{"compound": "ZrPd3", "space_group": "P63/mmc", "method": "DFT (r2SCAN)", "mean interband ε2 from 800 to 2500 nm": 18}
{"compound": "BiSn4Se5", "space_group": "I4", "method": "r²SCAN+rVV10", "theoretical band gap with spin-orbit coupling [eV]": 0.00}
{"compound": "Cd5STe4", "space_group": "I-4", "system": "+2.25% shear strain between [001] and [110]", "method": "hybrid DFT (HSE06)", "theoretical band gap [eV]": 1.5}
{"compound": "monoclinic SnHgAs2", "space_group": "No. 8", "method": "DFT (r2SCAN)", "formation energy [eV per atom]": 0.0}
{"compound": "Cu15Mg6Cd4Sb5O30", "space_group": "P-1", "method": "r²SCAN+rVV10", "volume [Å³ per atom]": 12}
{"compound": "tetragonal SnInAgSe4", "space_group": "No. 82", "system": "share: 13", "method": "PBE0 with 13% exact exchange", "band gap by PBE0 with 13% exact exchange [eV]": 1.44, "observed": "SnInAgSe4 (tetragonal): band gap = 0.94 eV"}
{"compound": "monoclinic BaSr2B2O6", "space_group": "No. 12", "method": "DFT (r2SCAN)", "theoretical band gap [eV]": 3.6}
{"compound": "rhombohedral Fe3MnZr2", "space_group": "No. 166", "method": "DFT (r2SCAN)", "shear modulus [GPa]": 82, "Young's modulus [GPa]": 205}
{"compound": "monoclinic MnMgCaO4F", "space_group": "No. 15", "method": "r²SCAN+U", "energy above hull [meV/atom]": 91, "density [g/cm³]": 3.47}
{"compound": "triclinic C5H8N2O5", "space_group": "No. 2", "method": "r²SCAN+rVV10", "shear modulus [GPa]": 10.4, "Young's modulus [GPa]": 27.0, "Poisson ratio": 0.30, "density [g/cm³]": 1.75, "hydrostatic bulk modulus [GPa]": 18.1, "universal anisotropy index": 5.2}
{"compound": "tetragonal CoTl3Cl5", "space_group": "No. 140", "method": "r²SCAN+U+rVV10", "remark": "has imaginary modes", "most imaginary phonon frequency [cm-1]": -30, "highest phonon frequency [cm-1]": 333, "highest longitudinal phonon frequency at gamma [cm-1]": 332}
{"compound": "trigonal In2Zn2Au4Ba3", "space_group": "No. 164", "method": "DFT (r2SCAN)", "formation energy [eV per atom]": -0.6}
{"compound": "melilite-type Be2Y2GeO7", "method": "DFT (r2SCAN)", "formation energy [eV per atom]": -3.1}
{"compound": "AuCr2Se4", "space_group": "Fd-3m", "method": "hybrid DFT (HSE06)", "theoretical band gap [eV]": 0.0}
{"compound": "V3C2", "space_group": "Cmcm", "method": "DFT (r2SCAN)", "mean Bader basin volume (V) [Å³]": 8.9, "mean Bader basin volume (C) [Å³]": 10.8}
{"compound": "orthorhombic perovskite terbium scandate", "system": "T = 300 K", "method": "DFT (r2SCAN)", "lattice thermal conductivity [W/(m K)]": 3.7, "isotopically pure lattice thermal conductivity [W/(m K)]": 3.7, "lattice thermal conductivity in 100 nm grains [W/(m K)]": 2.5, "lattice thermal diffusivity [mm²/s]": 1.4, "isochoric heat capacity [MJ/(m³ K)]": 2.66, "heat capacity weighted anharmonic linewidth percent of frequency": 3.3, "observed": "thermal conductivity = 2.9 W/(m K) (350 K, 3-omega)"}
{"compound": "CaCuSbTe3", "space_group": "P21/m", "method": "hybrid DFT (HSE06)", "theoretical least direct gap [eV]": 1.25, "theoretical band gap with spin-orbit coupling [eV]": 0.95, "theoretical least direct gap with spin-orbit coupling [eV]": 1.04}
{"compound": "rhombohedral MgCrTiP3O12", "space_group": "No. 161", "method": "r²SCAN+U", "bulk over shear modulus": 2.01, "longitudinal sound speed [km/s]": 8.63, "transverse sound speed [km/s]": 4.72, "mean sound speed [km/s]": 5.26, "Debye temperature [K]": 686, "minimum lattice thermal conductivity [W/(m K)]": 1.9}
{"compound": "rhombohedral Al4Co2Mn", "space_group": "No. 166", "system": "neutral cobalt on the manganese site, 42-atom host supercell, chemical potentials taken from the elemental phases", "method": "PET-OMat-S (machine-learned potential)", "formation energy [eV]": -0.2}
{"compound": "Y2Rh3CuGa4", "space_group": "P-4m2", "method": "DFT (r2SCAN)", "nearest neighbours (Cu–Ga) [Å]": 2.47, "nearest neighbours (Rh–Ga) [Å]": 2.47, "nearest neighbours (Y–Rh) [Å]": 3.04}
{"compound": "hexagonal Ga5Ba5Sb", "space_group": "No. 187", "method": "DFT (r2SCAN)", "states at Fermi level with spin-orbit coupling [per eV per atom]": 0.23}
{"compound": "hexagonal NaKCs4Sb2", "space_group": "No. 187", "system": "antimony-121 Mössbauer spectra", "method": "r²SCAN+rVV10", "mean isomer shift against InSb [mm/s]": 0.84}
{"compound": "cubic GaPtRuMg", "space_group": "No. 216", "method": "DFT (r2SCAN)", "mean Bader basin volume (Mg) [Å³]": 4.7, "mean Bader basin volume (Ru) [Å³]": 18.7, "mean Bader basin volume (Pt) [Å³]": 22.0, "mean Bader basin volume (Ga) [Å³]": 11.5}
{"compound": "C-type neodymia", "system": "T = 300 K", "method": "DFT (r2SCAN)", "cubic forces at classical thermal displacements percent of harmonic": 15, "four phonon percent of heat carrying phonons scattering": 3, "tunnelling percent of conductivity": 7}
{"compound": "orthorhombic strontium plumbate", "space_group": "No. 62", "method": "DFT-PBEsol", "highest zone-centre vibration of the computed cell [cm⁻¹]": 572.4}
{"compound": "orthorhombic NbScAs", "space_group": "No. 62", "method": "DFT (r2SCAN)", "colour CIELAB (L*)": 76, "colour CIELAB (a*)": 1, "colour CIELAB (b*)": 5, "colour CIELAB (C*)": 5}
{"compound": "RbBaAsS4", "space_group": "P21/m", "method": "r²SCAN+rVV10", "electrons per atom (filled shells, Rb 4p)": 6.0, "band centre from the valence band top (filled shells, Rb 4p) [eV]": -9.97, "electrons per atom (filled shells, Ba 5p)": 6.0, "band centre from the valence band top (filled shells, Ba 5p) [eV]": -11.76, "electrons per atom (filled shells, As 4s)": 1.4, "band centre from the valence band top (filled shells, As 4s) [eV]": -12.82}
{"compound": "orthorhombic NiCu3La6", "space_group": "No. 38", "method": "DFT (r2SCAN)", "volume [Å³ per atom]": 27}
{"compound": "ZrNb2P", "space_group": "Cmcm", "method": "DFT (r2SCAN)", "elastic constant (C11) [GPa]": 282, "elastic constant (C12) [GPa]": 108, "elastic constant (C13) [GPa]": 121, "elastic constant (C22) [GPa]": 276, "elastic constant (C23) [GPa]": 112, "elastic constant (C33) [GPa]": 314}
{"compound": "amorphous Ge37Sb24S39", "method": "r²SCAN with HSE06's shift", "remark": "a learned potential made the glass; this method failed a lab check: Tauc gap, between like materials", "theoretical Tauc gap [eV]": 0.592}
{"compound": "tetragonal IrThSi3", "space_group": "No. 107", "method": "PBEsol + SOC", "phonon-limited resistivity at 300 K [μΩ cm]": 36}
{"compound": "LaTaN2S", "space_group": "P4mm", "system": "(100) surface", "method": "r²SCAN+D4", "surface energy [J/m²]": 1.1}